Simulation summary

When MnIn2SbSe6 [C2/c] is calculated with HSE06 hybrid DFT, the calculated gap of one spin is 1.78 eV. When LaRh2Pt3 [Cmmm] is calculated with r2SCAN meta-GGA, the bulk modulus is 192 GPa. We ran PET-OMat-S (machine-learned potential) on WRu3N4 [Cmm2] and found that its lowest optical phonon at the zone centre (negative if imaginary) is 47.03 cm⁻¹. We ran r²SCAN+rVV10 on ZnCl2 [P42/nmc] and found that its mean electron mass is 0.39 m_e. We ran MACE-MPA-0 (machine-learned potential) on BaNbP2O8 [C2/m] (+1.5% uniaxial strain along [100]) and found that its volume is 16 Å³/atom. We ran r2SCAN meta-GGA on Hf6MnTe2 [P-62m] and found that its density is 12.34 g/cm³, its cohesive energy is 5.49 eV/atom and its states at Fermi level is 0.491 per eV per atom. We ran r2SCAN meta-GGA on LiThF5 [I41/a] and found that its nearest neighbours (Li–F) is 1.92 Å and its nearest neighbours (Th–F) is 2.31 Å. When K4O(NO2)2 [Ccce] is calculated with r²SCAN shifted to the HSE06 gap, the refractive index at 589 nm (along a) is 1.51, the refractive index at 589 nm (along b) is 1.45 and the refractive index at 589 nm (along c) is 1.48. We ran r2SCAN meta-GGA on K6RhF12 [P-1] and found that its energy of formation is -2.4 eV/atom. When MgNiPtIn [F-43m] is calculated with r2SCAN meta-GGA, the states at Fermi level with spin-orbit coupling is 0.50 per eV per atom. When p-type transport in Ag3Sc3TiS8 [R-3m] is calculated with HSE06 with spin–orbit coupling, the Seebeck coefficient at 900 K (doping 1e+18 per cm³) is 733 μV/K, the Seebeck coefficient at 900 K (doping 1e+19 per cm³) is 535 μV/K, the Seebeck coefficient at 900 K (doping 1e+20 per cm³) is 339 μV/K and the Seebeck coefficient at 900 K (doping 1e+21 per cm³) is 152 μV/K. When Zr2Cr3Ir [Cmcm] is calculated with r2SCAN meta-GGA, the volume is 16 Å³/atom. When the (100) surface of La3AgZn2 [P4/mmm] (outermost layer AgZn2, subsurface 3 La) is calculated with r2SCAN meta-GGA, the work function is 4.0 eV. We ran HSE06 with spin–orbit coupling on free carriers (electrons) in ZrCl4 [P2/c] and found that its Seebeck coefficient at 300 K (doping 1e+18 per cm³) is -714 μV/K, its Seebeck coefficient at 300 K (doping 1e+19 per cm³) is -516 μV/K, its Seebeck coefficient at 300 K (doping 1e+20 per cm³) is -320 μV/K and its Seebeck coefficient at 300 K (doping 1e+21 per cm³) is -142 μV/K. When Mo2P3 [P-6m2] (+0.75% biaxial strain in the (0001) plane) is calculated with PET-MAD-S 1.6 (machine-learned potential), the lowest optical phonon at the zone centre (negative if imaginary) is 145.9 cm⁻¹. When In5B6Se6 [P-1] is calculated with r2SCAN meta-GGA, the energy of formation is -0.4 eV/atom. We ran r2SCAN meta-GGA on IrGa3 [Imm2] and found that its energy of formation is -0.3 eV/atom. When IrGa3 (P42/mnm) is measured, the formation enthalpy is -165 kJ/mol (298 K, direct synthesis calorimetry). When HgPb2I4 [C2/m] is calculated with PET-OMAD-S (machine-learned potential) (remark: without LO-TO splitting), the top optical phonon is 111 cm-1. When nitrogen on the oxygen site in BaPr2Sc2O7 [P42/mnm] (site 8j at 0.31 0.31 0.29) is calculated with r²SCAN with HSE06 band edges (remark: further charges may be stable), the zero phonon line (electron capture at charge 0) is 3.02 eV. When diamond cubic Si [Fd-3m] is calculated with BLYP, the lattice constant a is 5.533 Å. When it is measured, a = 5.43 Å (diamond, 300 K). We ran HSE06 hybrid DFT on the (11-23) surface of YAB (YAl3(BO3)4) (outermost layer 3 O, subsurface B, from the bulk band edges) and found that its surface electron affinity is 1.1 eV. We ran PBE0 on a vacancy of Ga next to a vacancy of O in beta-Ga2O3 [C2/m] (remark: v_Ga–v_O can rearrange into a lower defect) and found that its transition level above valence band (0/-1) is 2.24 eV. We ran r2SCAN meta-GGA on Sr2Ni5Zn5 [Pmmm] and found that its mean Bader basin volume (Sr) is 17.4 Å³, its mean Bader basin volume (Ni) is 16.0 Å³ and its mean Bader basin volume (Zn) is 14.8 Å³. When the (011) surface of ZnF2 [Pbcn] (outermost layer F, subsurface Zn) is calculated with r2SCAN meta-GGA, the calculated gap at face is 4.43 eV.